Computed values

Calculations on Sn7Se4Te3 [R3m] with MACE-MPA-0 (machine-learned potential) yield a C44 of 33.77 GPa, a ν (Hill average) of 0.293, a speed of sound (longitudinal, polycrystalline) of 3.375 km/s, a transverse sound velocity v_t of the polycrystalline aggregate of 1.825 km/s and an elastic Debye temperature θ_D of 195.8 K.
Calculations on the titanium molybdenum indium carbide Ti4Mo2In3C3 [C2/c] with DFT (r2SCAN) yield a ħω_p of 2.48 eV, an RMS Fermi velocity of 2.89 ×10⁵ m/s, a figure of merit ρ_0λ of 24.9 ×10⁻¹⁶ Ω m², a ħω_p,min of 1.66 eV, a maximum Drude plasma frequency of 2.81 eV and an electrical resistivity times electron mean free path (ρ·λ) for transport along the best axis of 20.1 ×10⁻¹⁶ Ω m².
With DFT (r2SCAN), we obtain for intermetallic YAu2Zn5 [Immm] a N(E) within ~0.2 eV of E_F of 0.341 states/eV per atom.
Calculations on the (010) surface of PuOsB4 [Cmmm] (14.1 Å film) with DFT (PBEsol) (remark: not the ground state) yield a mean nearest-neighbour distance of 1.986 Å, a geometric slab thickness excluding atomic radii of 13.09 Å and a minimum atomic pair distance r_min of 1.742 Å.
Calculations on CaGa2Se2Te2 [Cccm] (+1.2% biaxial strain in the (001) plane) with B3LYP yield a calculated energy band gap of 2.11 eV.
Calculations on BaCu2In [R-3m] with DFT (r2SCAN) yield a spectral position of the reflectivity minimum of 410 nm and a dip reflectivity R_dip of 25 %.
With DFT (r2SCAN), we obtain for the vanadium iron silicide V2FeSi [Ama2] a ħω_p of 2.18 eV, an RMS Fermi velocity of 1.78 ×10⁵ m/s, a figure of merit ρ_0λ of 20.0 ×10⁻¹⁶ Ω m², a ħω_p,min of 1.64 eV, a maximum Drude plasma frequency of 2.52 eV and an electrical resistivity times electron mean free path (ρ·λ) for transport along the best axis of 16.0 ×10⁻¹⁶ Ω m².
With r2SCAN+rVV10, we obtain for AgPbOBr [P4/nmm] a 4d orbital population per Ag atom (occupied states) of 9.9, a band center ε_4d − E_VBM of occupied Ag states of -3.67 eV, a 6s orbital population per Pb atom (occupied states) of 1.7, a band center ε_6s − E_VBM of occupied Pb states of -5.89 eV, a 6p orbital population per Pb atom (occupied states) of 1.2 and a band center ε_6p − E_VBM of occupied Pb states of -2.23 eV.
Calculations on the strontium rhodium zinc arsenide Sr2Rh4ZnAs3 [P-4m2] with DFT (r2SCAN) yield a V/N of 18.5 Å3/atom.
Calculations on Cu2ZnGeSe4 [Pmn21] (-0.8% (100) biaxial strain) with hybrid DFT (HSE06) yield a calculated min. direct gap of 1.007 eV. In experiments on unstrained Cu2ZnGeSe4 (I-4), the band gap is 1.38 eV (powder, diffuse reflectance).
Calculations on MnGe2SeTe2 [P3m1] with r2SCAN50 (remark: not the ground state) yield a largest atomic spin magnetic moment of 4.718 Bohr magnetons.
Calculations on ordered PdIn0.5Al0.5 [P21] with DFT (r2SCAN) yield an electronic DOS at the Fermi energy of 0.29 per eV per atom.